First-principles data

Within DFT-r2SCAN, MnRb₃H₅ [I4/mcm] is found to have a largest sphere-integrated spin magnetic moment of 3.42 Bohr magnetons.
MnBaAsF [P4/nmm] was studied in DFT-r2SCAN, where its largest sphere-integrated spin magnetic moment equals 4.02 Bohr magnetons. Experimentally, it has an ordered moment of 3.65 μB (tetragonal ZrCuSiAs-type, for Mn, 4 K, neutron powder diffraction).
Within DFT-r2SCAN, Ir₂Rh₅Co [I4/mmm] is found to have a largest sphere-integrated spin magnetic moment of 2.18 Bohr magnetons.
NiCo₂YB [P4/mmm] was studied in DFT-r2SCAN, where its largest sphere-integrated spin magnetic moment equals 1.21 Bohr magnetons and its energy of the lowest competing magnetic order relative to the lowest altermagnetic order equals -0.2 meV per magnetic atom.
RuInSr₂O₆ [C2/m] was studied in DFT-r2SCAN, where its largest sphere-integrated spin magnetic moment equals 1.59 Bohr magnetons.
Within DFT-r2SCAN, UPdSb2 [P4/nmm] is found to have a largest sphere-integrated spin magnetic moment of 2.47 Bohr magnetons.
Within r2SCAN+U+rVV10, InTiVCl6 [C2/c] is found to have a largest sphere-integrated spin magnetic moment of 2.47 Bohr magnetons.
Within DFT-r2SCAN, Cr2RhB2 [Immm] is found to have a largest sphere-integrated spin magnetic moment of 2.35 Bohr magnetons.
AcAg₂NaF₈ [I422] was studied in DFT-r2SCAN, where its largest sphere-integrated spin magnetic moment equals 0.58 Bohr magnetons and its energy of the lowest competing magnetic order relative to the lowest altermagnetic order equals -2.7 meV per magnetic atom.
Within DFT-r2SCAN, ZrV4S8 [P63/mmc] is found to have a largest sphere-integrated spin magnetic moment of 0.97 Bohr magnetons and an energy of the lowest competing magnetic order relative to the lowest altermagnetic order of -4.9 meV per magnetic atom.
Within DFT-r2SCAN, K2CrTe3O12 [C2/m] is found to have a largest sphere-integrated spin magnetic moment of 1.63 Bohr magnetons.
Within DFT-r2SCAN, MgVB4 [P6/mmm] is found to have a largest sphere-integrated spin magnetic moment of 0.82 Bohr magnetons.
Within DFT-r2SCAN, MnNb₆As₂ [P-62m] is found to have a largest sphere-integrated spin magnetic moment of 1.22 Bohr magnetons.
Within DFT-r2SCAN, Zr6InGa3 [Cmcm] is found to have a largest sphere-integrated spin magnetic moment of 0.56 Bohr magnetons.
NiP₂TeO₈ [P2₁/m] was studied in r2SCAN+U, where its largest sphere-integrated spin magnetic moment equals 1.71 Bohr magnetons.
RbFe2AuCl8 [P-1] was studied in r2SCAN+U+rVV10, where its largest sphere-integrated spin magnetic moment equals 3.87 Bohr magnetons.
RhNiSr₂O₆ [P2₁/c] was studied in r2SCAN+U, where its largest sphere-integrated spin magnetic moment equals 1.66 Bohr magnetons and its energy of the lowest competing magnetic order relative to the lowest altermagnetic order equals -13 meV per magnetic atom.
CrMgSiO₅ [C2/c] was studied in r2SCAN+U, where its largest sphere-integrated spin magnetic moment equals 1.76 Bohr magnetons and its energy of the lowest competing magnetic order relative to the lowest altermagnetic order equals -44 meV per magnetic atom.
Within DFT-r2SCAN, CoMnTi₂ [P4/mmm] is found to have a largest sphere-integrated spin magnetic moment of 1.03 Bohr magnetons.
In₄IrEu [Cmcm] was studied in DFT-r2SCAN, where its largest sphere-integrated spin magnetic moment equals 6.83 Bohr magnetons.
CrAl₂S₄ [I-4] was studied in DFT-r2SCAN, where its largest sphere-integrated spin magnetic moment equals 3.36 Bohr magnetons.
Within DFT-r2SCAN, V8Sn [I4/mmm] is found to have a largest sphere-integrated spin magnetic moment of 0.46 Bohr magnetons.
Ga₂Rh₃Cr [Cmmm] was studied in DFT-r2SCAN, where its largest sphere-integrated spin magnetic moment equals 3.10 Bohr magnetons.
In₄PdCoSr₂ [Amm2] was studied in DFT-r2SCAN, where its largest sphere-integrated spin magnetic moment equals 1.69 Bohr magnetons.